## PaSb2 (space group No. 129)
r2SCAN+rVV10 results
remark: metallic, and in good metals electrons carry most of the heat
Pugh's ductility index (B/G): 1.81
vl: 3.86 km/s
S-wave velocity VS: 2.18 km/s
Debye sound velocity vD: 2.42 km/s
θ_Debye: 240 K
minimum lattice thermal conductivity: 0.51 W/m-K

## Gd3N2S (space group No. 164)
DFT (r2SCAN) results
electric field gradient Vzz at N: 0.30 ×10²¹ V/m²
EFG asymmetry parameter η at the N site: 0.00
magnitude of CQ(N): 0.147 MHz
max. NQR freq. (N): 0.110 MHz
electric field gradient Vzz at S: 1.77 ×10²¹ V/m²
EFG asymmetry parameter η at the S site: 0.00

## Y2Sc3S6 (space group No. 12)
DFT (r2SCAN) results
elastic modulus c11: 150 GPa
elastic modulus c12: 40.7 GPa
elastic modulus c13: 55.4 GPa
elastic modulus c22: 153 GPa
elastic modulus c23: 55.7 GPa
elastic modulus c33: 141 GPa

## W2Co9Ni (space group No. 123)
DFT (r2SCAN) results
nearest-neighbour Co–Co distance: 2.44 Å
shortest Co–Ni bond length: 2.44 Å
shortest W–Co bond length: 2.52 Å

## Cs2CuBr4 (space group No. 62)
r2SCAN+rVV10 results
E_above_hull: 11 meV per atom
energy of cohesion: 3.03 eV atom⁻¹
mass per unit volume: 4.27 g cm⁻³

## LiCdInTe2Se (space group No. 1), P1-type order, 56% pairs of dissimilar atoms
PET-OMAD-S (machine-learned potential) results
V/N: 31 A^3/atom

## WNi2Al3 (space group P4/mmm)
r2SCAN+rVV10 results
density of states within about 0.2 eV of the Fermi energy: 0.328 states/eV per atom

## Y6GeTe5 (space group No. 12)
r2SCAN+rVV10 results
elastic modulus c46: 20.6 GPa

## SrPd3O4 (space group Pm-3n), holes
r2SCAN + spin-orbit coupling results
remark: The undoped crystal's own electrons and holes change the coefficient by 10 μV/K or more up to 10²⁰ per cm³ at 300 K, up to 10²¹ at 600 K and up to 10²¹ at 900 K, and the second set's often at heavier doping and lower temperature too. Those values, of which some even have their sign reversed, hang on the overlap, and on giving electrons and holes the same relaxation time. r2SCAN can close a real gap
thermopower at 300 K for a doping level of 1e+18 cm⁻³: -11 μV/K
thermopower at 300 K for a doping level of 1e+19 cm⁻³: -9 μV/K
thermopower at 300 K for a doping level of 1e+20 cm⁻³: 18 μV/K
thermopower at 300 K for a doping level of 1e+21 cm⁻³: 72 μV/K

## MgGa2S4 (space group C2/c)
DFT (r2SCAN) results
elastic modulus c11: 63.6 GPa
elastic modulus c12: 26.0 GPa
elastic modulus c13: 17.9 GPa
elastic modulus c22: 105 GPa
elastic modulus c23: 34.9 GPa
elastic modulus c33: 116 GPa

## interface between CoSi and Si(100), with Ir segregation
DFT (r2SCAN) results
interfacial energy σ: 1.15 J/m2

## TiGa3 (space group I4/mmm)
DFT (r2SCAN) results
plasma energy: 4.27 eV
vF,rms: 6.37 ×10⁵ m/s
bulk resistivity × electron mean free path: 18.5 ×10⁻¹⁶ Ω m²
smallest principal plasma frequency: 3.14 eV
plasma frequency along the direction where it is highest: 4.74 eV
best-axis ρλ: 15.3 ×10⁻¹⁶ Ω m²

## La3Pt7Ag2 (space group R-3m)
DFT (r2SCAN) results
N(EF) with SOC: 0.60 per eV per atom

## CsSi(P2O7)F (space group No. 4)
DFT (r2SCAN) results
shortest P–O bond length: 1.48 Å
shortest Si–F bond length: 1.67 Å
shortest Cs–F bond length: 3.04 Å

## SrAg2GaS4(100) surface (space group No. 121), thickness t = 10.1 Å
DFT (r2SCAN) results
remark: doubtful: the cells may differ in a second way, such as a distortion that only some of them made, so their differences needn't come from the stated change
density of states within about 0.2 eV of the Fermi energy: 0.420 states/eV per atom

## La2MgNi9 (space group R3m), (02-21) surface
DFT (r2SCAN) results
surface formation energy: 1.6 J/m2

## Zn2GeO4 (space group I-42m)
B1WC results
calculated smallest valence-to-conduction band gap at the same k-point: 3.739 eV
measured: Zn2GeO4 (R-3): band gap 4.68 eV

## S (space group Pnnm), (102) surface
r2SCAN+rVV10 results
surface formation energy: 0.1 J/m2

## Mg3SeS2 (space group Cc)
a hybrid's calculation of manganese's light (HSE06 ΔSCF on r2SCAN+U's structure, scaled to measurement) results
Mn²⁺ photoluminescence (PL) energy: 2.215 eV

## MnSc2UO8 (space group No. 65)
r2SCAN+U results
V/N: 12 A^3/atom

## MnOCl (space group No. 11)
r2SCAN+U+rVV10 results
E_above_hull: 61 meV per atom
mass per unit volume: 3.55 g cm⁻³

## RbAgPuSe3 (space group Cmcm)
r2SCAN+rVV10 results
electron density-of-states effective mass: 7.2 m₀
effective density of states in the conduction band at 300 K: 4.9e+20 cm^-3
energy distance to the next-lowest conduction band with the same spin orientation: 0.00 eV
effective mass of holes: 1.8 m₀
valence-band density-of-states effective mass: 2.9 m₀
effective density of states in the valence band at 300 K: 1.3e+20 cm^-3

## Au2GaAl3 (space group No. 115)
DFT (r2SCAN) results
hyperbolic bandwidth: 0.00 eV
mean imaginary part of the interband dielectric function from 800 to 2500 nm: 8.6

## Ca2MgZn (space group No. 63)
DFT (r2SCAN) results
hyperbolic bandwidth: 0.00 eV
mean imaginary part of the interband dielectric function from 800 to 2500 nm: 30

## Ba2LaNbO6 (space group No. 12), ε_[010] = -1.5%, uniaxial
hybrid DFT (HSE06) results
V/N: 16 A^3/atom
measured: unstrained Ba2LaNbO6 (C2/m): volume 15.61 Å³/atom (300 K, diffraction)

## Cs4Co3F10 (space group No. 2)
r2SCAN+U results
electron density-of-states effective mass: 14 m₀
effective density of states in the conduction band at 300 K: 1.4e+21 cm^-3
energy distance to the next-lowest conduction band with the same spin orientation: 0.17 eV
exchange splitting between the conduction band minima of the two spin channels: 0.03 eV
valence-band density-of-states effective mass: 18 m₀
effective density of states in the valence band at 300 K: 2e+21 cm^-3

## wurtz-stannite AgCd2GaSe4 (space group No. 31), n-type carriers
HSE06 + spin-orbit coupling results
thermopower at 300 K for a doping level of 1e+18 cm⁻³: -224 μV/K
thermopower at 300 K for a doping level of 1e+19 cm⁻³: -77 μV/K

## Ti4CuAl3 (space group No. 123)
EAM (force field) results
lowest zone-center optical phonon frequency (negative if imaginary): 54.80 cm-1

## RhPdNi2Si2 (space group No. 99), lattice fixed to that of RhPdNi2Ge2
SCAN results
density of states within about 0.2 eV of the Fermi energy: 0.351 states/eV per atom

## TiO2 (space group No. 33), ε_[010] = +1%, uniaxial
DFT (r2SCAN) results
lowest zone-center optical phonon frequency (negative if imaginary): 22.02 cm-1
average ε∞: 2.986
directionally averaged long-wavelength refractive index: 1.728
measured: unstrained TiO2 (phase not stated): refractive index 2.6 (at 1060 nm, 298 K); unstrained TiO2 (rutile, P42/mnm): electronic permittivity 7.33 (low temperature)

## a-Ge28Si24As8Se40
r2SCAN+rVV10 results
remark: a learned potential made the glass
high-frequency relative permittivity (ε∞): 10.6
static dielectric constant κ: 14.8

## MnFe7 (space group No. 139)
DFT (r2SCAN) results
total magnetic moment per atom: 2.8 μ_B/atom